First-principles data

## spinel ZnCr2S4 (space group Fd-3m)
PBEsol, Reuss's bound at 300 K, on the crystal relaxed again in that results
compression modulus: 94 GPa
observed: bulk modulus = 96 GPa (300 K, synchrotron powder XRD in a diamond anvil cell with helium)

## orthorhombic BiCu$_{2}$O$_{6}$As (space group Pnma, orthorhombic)
r2SCAN results
compression modulus: 79 GPa

## cubic Pt$_{7}$Ir (space group Fm-3m, cubic)
r2SCAN results
compression modulus: 285 GPa

## hexagonal BaGa$_{2}$O$_{4}$ (barium gallate) (space group P6$_{3}$, hexagonal)
r2SCAN results
compression modulus: 80 GPa

## hexagonal SrNaAs (space group P-62m, hexagonal)
r²SCAN+rVV10 results
compression modulus: 39 GPa

## tetragonal AuMoNb$_{2}$ (space group P4/mmm, tetragonal)
r2SCAN results
compression modulus: 203 GPa

## BaSr3O4 (space group Cmmm)
r2SCAN results
compression modulus: 88 GPa

## trigonal CdHg$_{4}$S$_{5}$ (space group P3m1, trigonal)
r²SCAN+rVV10 results
compression modulus: 62 GPa